When NaCl-type MgSe is calculated with HSE06+D3, the heat of formation is -1.5 eV atom⁻¹. Experiment gives MgSe (Fm-3m) a formation enthalpy of -293 kJ/mol, or -1.52 eV/atom (powder, tabulated experimental enthalpy).

When TiB (Pnma) is calculated with DFT (LDA) (remark: doubtful: it includes the strain energy of another functional's geometry), the heat of formation is -0.9 eV atom⁻¹. In experiments on it, the formation enthalpy is -160 kJ/mol (298 K).

When Ra3Sc2S6 (I4/mmm) is calculated with r²SCAN+rVV10, the heat of formation is -2.3 eV atom⁻¹.

When Ru₃Hf₂Zr (P4/mmm, #123) is calculated with DFT-PBEsol, the heat of formation is -0.7 eV atom⁻¹.

We ran DFT-r2SCAN on ZnCoON (P4/nmm) and found that its heat of formation is -0.5 eV atom⁻¹.

When PtIr₂La₆N (P2₁/c, #14) is calculated with DFT-r2SCAN, the heat of formation is -0.9 eV atom⁻¹.

When Ag₂Hf (P6/mmm, #191) is calculated with DFT-PBEsol, the heat of formation is -0.1 eV atom⁻¹.

We ran LDA+SOC on Al₂ZnMo (I4̄m2, #119) and found that its heat of formation is -0.3 eV atom⁻¹.